Simulation summary

With a hybrid's calculation of manganese's light (HSE06 ΔSCF on r2SCAN+U's structure, scaled to measurement), we obtain for corundum-type Ta2Mg4O9 (ion: Mn2+) an Eem(Mn²⁺) of 1.645 eV.

Calculations on colquiriite-type GaCaLiF6 with a hybrid's calculation of manganese's light (HSE06 ΔSCF on r2SCAN+U's structure, scaled to measurement) yield an Eem(Mn²⁺) of 2.432 eV.

With a hybrid's calculation of manganese's light (HSE06 ΔSCF on r2SCAN+U's structure, scaled to measurement), we obtain for CaSr2F6 (space group I4/mmm) (ion: Mn2+, site: Sr) an Eem(Mn²⁺) of 2.4 eV.

Calculations on MgLaSrSbO6 (space group P2_1) with a hybrid's calculation of manganese's light (HSE06 ΔSCF on r2SCAN+U's structure, scaled to measurement) yield an Eem(Mn²⁺) of 1.87 eV.

Calculations on Mg3B2O6 (space group Pnnm) with a hybrid's calculation of manganese's light (HSE06 ΔSCF on r2SCAN+U's structure, scaled to measurement) yield an Eem(Mn²⁺) of 1.78 eV.

With a hybrid's calculation of manganese's light (HSE06 ΔSCF on r2SCAN+U's structure, scaled to measurement), we obtain for Be3ZnO4 (space group I-42m) an Eem(Mn²⁺) of 2.247 eV.